Task: estimate the r²SCAN+U result for NaCo3(HPO4)2(PO4) (C2/c).
Answer: energy of formation -2.04 eV per atom

Q: What does DFT-r2SCAN give for In2Zr3OF12 (R-3m)?
A: The energy of formation is -3.55 eV per atom.

Q: What does DFT-r2SCAN give for tetragonal Cs₂CuCl₃Br (I4mm)?
A: The energy of formation is -1.57 eV per atom.

Q: What does r²SCAN+D3 give for orthorhombic BaCoF₄ (Cmc2₁)?
A: The energy of formation is -3.24 eV per atom.

In experiments on ScPd (Pm-3m), the formation enthalpy is -178 kJ/mol (by direct synthesis calorimetry).
Q: What does DFT-r2SCAN give for orthorhombic ScPd (Cmcm)?
A: The energy of formation is -0.87 eV per atom.

Task: estimate the DFT-r2SCAN result for tetragonal Ti₂Ru₅SiB₂ (P4/mbm).
Answer: energy of formation -0.74 eV per atom

Task: estimate the PET-OMat-S (machine-learned potential) result for Zr3CN2 (P-6m2).
Answer: energy of formation -1.42 eV per atom

Task: estimate the DFT-PBEsol result for trigonal Ti₃TaAl₂N₂ (P3m1).
Answer: energy of formation -1.17 eV per atom

Q: What does DFT-r2SCAN give for orthorhombic Lu₆Ni₂Ga (Immm)?
A: The energy of formation is -0.40 eV per atom.

Task: estimate the r²SCAN+U result for orthorhombic TlTi₂F₇ (Cmmm).
Answer: energy of formation -3.35 eV per atom

Q: What does r²SCAN+rVV10 give for triclinic C₁₆H₁₆N₆O₁₂ (P1̄)?
A: The energy of formation is -0.30 eV per atom.

Q: What does r²SCAN+rVV10 give for monoclinic Ag₂IrCl₈ (C2/m)?
A: The energy of formation is -0.54 eV per atom.

In the lab, FeSi (P213) shows a formation enthalpy of -78.659 kJ/mol (298 K).
Task: estimate the r²SCAN+rVV10 result for naquite (FeSi).
Answer: energy of formation -0.30 eV per atom

Q: What does optB86b-vdW give for orthorhombic TiOBr (Pmmn)?
A: The energy of formation is -2.25 eV per atom.

Q: What does DFT (LDA) give for cubic TiIrCoPt (F4̄3m)?
A: The energy of formation is -0.24 eV per atom.

Task: estimate the DFT-r2SCAN result for ScPtCd (P-62m).
Answer: energy of formation -0.82 eV per atom

Task: estimate the WC result for Ca3SeO6 (R-3).
Answer: energy of formation -2.30 eV per atom

Task: estimate the r²SCAN+rVV10 result for rhombohedral RbY₂ThSb₂Te₂ (R3̄m).
Answer: energy of formation -1.44 eV per atom

Task: estimate the DFT-r2SCAN result for Lu2AlSi2 (Immm).
Answer: energy of formation -0.73 eV per atom

Q: What does DFT-PBEsol give for LaCoIrGe2 (I-4m2)?
A: The energy of formation is -0.70 eV per atom.

Q: What does r²SCAN+U give for triclinic Rb₇Na₄Ce₄CuF₂₄ (P1)?
A: The energy of formation is -3.43 eV per atom.

Task: estimate the DFT-r2SCAN result for tetragonal CuZn₂GaS₄ (I4̄2m).
Answer: energy of formation -0.86 eV per atom

Q: What does DFT-PBEsol give for orthorhombic TiHf₂TaSi₄ (Pmmm)?
A: The energy of formation is -0.49 eV per atom.

Task: estimate the r²SCAN+rVV10 result for RbMgZrSe3 (P21/m).
Answer: energy of formation -1.49 eV per atom

Task: estimate the DFT-r2SCAN result for orthorhombic Sc₃Ge₂ (Cmme).
Answer: energy of formation -0.91 eV per atom

Q: What does r²SCAN+SOC give for In7Ge5 (Pmm2)?
A: The energy of formation is 0.23 eV per atom.

Q: What does DFT-r2SCAN give for rhombohedral LaNiZn₂ (R3m)?
A: The energy of formation is -0.33 eV per atom.

Q: What does r²SCAN+rVV10 give for tetragonal Na₂BeGeTe₄ (I4̄)?
A: The energy of formation is -0.55 eV per atom.

Task: estimate the vdW-DF2 result for Cs3RhO4 (I4/mmm) (remark: doubtful: it includes the strain energy of another functional's geometry).
Answer: energy of formation -1.40 eV per atom

Q: What does DFT-PBEsol give for hexagonal Hf₆FeSe₂ (P6̄2m)?
A: The energy of formation is -0.66 eV per atom.

Q: What does r²SCAN+rVV10 give for orthorhombic LaBiSe₃ (Pnma)?
A: The energy of formation is -1.38 eV per atom.

Task: estimate the DFT-r2SCAN result for triclinic K₂AgClF₆ (P1̄).
Answer: energy of formation -1.86 eV per atom